Calculated properties

[r2SCAN] half-Heusler TiPtSn, nonmagnetic calculation: net spin moment = 0.00 Bohr magnetons per atom
[r2SCAN] Cu3Al (I4/mmm): spectral bandwidth of optical hyperbolicity = 0.00 eV, chroma = 30, CIE 1976 lightness (L*) = 78, CIE a* = 30, colour coordinate b* = 3, minimum plasma frequency over polarization directions = 8.45 eV
[LDA] AlB2-type TiB2 (P6/mmm): density of states within about 0.4 eV of the Fermi energy = 0.137 states/eV per atom
[r2SCAN] CeCoSi (Pnma, No. 62): largest atomic magnetic moment = 1.16 μ_B, J_s = 0.18 T, absolute spin polarisation at the Fermi level = 15 %, energy of the lowest non-ferromagnetic order relative to the ferromagnetic state = 3 meV per magnetic atom
[LAK] SrSi6N8 (Imm2, No. 44), substitutional germanium on the nitrogen site (Ge_N) (site 3 of 3), 1-in-16 replacement (remark: doubtful): total magnetization of the cell = 1 μ_B
[r2SCAN] NaLi3S2 (Pn-3m, No. 224) (remark: doubtful: it includes the strain energy of another functional's geometry): formation energy per atom = -1.39 eV/atom
[PBEsol] rock-salt NaCl (Fm-3m): mean atomic volume = 22.1 Å^3/atom [experiment: volume 22.42 Å³/atom (295 K, diffraction)]
[PBEsol] BaTaO3 (Pm-3m, No. 221): mean atomic volume = 13.5 Å^3/atom